{"compound": "Pr3Rb3S8Zr", "space_group": "R-3m", "method": "r²SCAN+rVV10 shifted to the HSE06 gap", "refractive index at long wavelengths": 2.21, "electronic permittivity": 4.87, "refractive index at 589 nm": 2.35, "birefringence at long wavelengths": 0.162, "birefringence at 589 nm": 0.217, "onset of direct absorption at 1 per μm [eV]": 3.14}
{"compound": "BiO9SmW2", "space_group": "Pnma", "system": "r2SCAN-optimized structure", "method": "G₀W₀@HSE06", "remark": "4f levels left out", "calculated least direct gap [eV]": 5.17}
{"compound": "BaSrTa2N2O4", "space_group": "Cm", "method": "MACE-MPA-0 (machine-learned potential)", "remark": "doubtful: the cell and its end members may not have kept one structure", "energy of mixing from SrTaNO2 and BaTaNO2 in the Ima2 structure [meV/atom]": 10.09}
{"compound": "orthorhombic BeSiN2(010) covered by monoclinic MgMoO4(010)", "method": "r²SCAN+rVV10 with HSE06 band edges", "valence offset (film less substrate) [eV]": -1.08, "conduction offset (film less substrate) [eV]": -2.47}
{"compound": "Ag2Br8IK", "space_group": "P-1", "method": "r²SCAN+rVV10", "energy above hull [meV/atom]": 70, "cohesive energy [eV/atom]": 2.16, "density [g/cm³]": 4.44, "formation energy with spin-orbit coupling [eV/atom]": -0.444}
{"compound": "PdPt3Te8", "space_group": "C2/m", "method": "r²SCAN+rVV10", "field gradient Vzz (Pd) [×10²¹ V/m²]": 2.18, "quadrupole coupling size (Pd) [MHz]": 34.8, "highest NQR line (Pd) [MHz]": 10.4}
{"compound": "AgCu2MnSe4", "space_group": "I-42m", "system": "(001) surface, ending in half a plane of Cu over 2 Se", "method": "DFT-r2SCAN", "work function [eV]": 5.77}
{"compound": "calcite (calcium carbonate)", "method": "PBEsol ΔSCF, scaled to measurement", "estimated energy of Ce³⁺'s lowest 4f-5d absorption [eV]": 3.83}